Computed values

Calculations on Zr6AgSn in Pm-3 with OFR2 yield a calculated band gap of 0.00 eV. Calculations on CaNbO4 in P2_1/c, No. 14 with HSE06 with spin-orbit coupling yield a calculated band gap of 3.86 eV. Calculations on Cs2N2Te in R-3m with HSE06 yield a calculated band gap of 2.28 eV. As measured, CdTe (zinc blende, F-43m) has a band gap of 1.5 eV. With HSE06, we obtain for rock salt CdTe a calculated band gap of 0.00 eV. Calculations on Ca8PdN4 in F-43m, No. 216 with HSE06 yield a calculated band gap of 0.25 eV. With HSE06, we obtain for C14H10IN in Cc, No. 9 a calculated band gap of 4.13 eV. Calculations on BiFeO3 in R-3c, No. 167 with HSE06 yield a calculated band gap of 2.68 eV. Calculations on RbPBr6 in C2/m (on the lattice of RbPCl6) with HSE06 (remark: doubtful) yield a calculated band gap of 1.17 eV. Calculations on CuAl2SiTe6 in P2_1, No. 4 with r²SCAN+rVV10 yield a calculated band gap of 0.31 eV. Calculations on Li6NI3 in P-3m1, No. 164 with HSE06 yield a calculated band gap of 3.01 eV. Calculations on GaPSe4 in P-42c with HSE06+D3 yield a calculated band gap of 2.53 eV. When Ni3Sn (P63/mmc) is measured, the band gap is 0 eV (a metal, no gap). Calculations on D019 Ni3Sn with LDA+SOC yield a calculated band gap of 0.00 eV.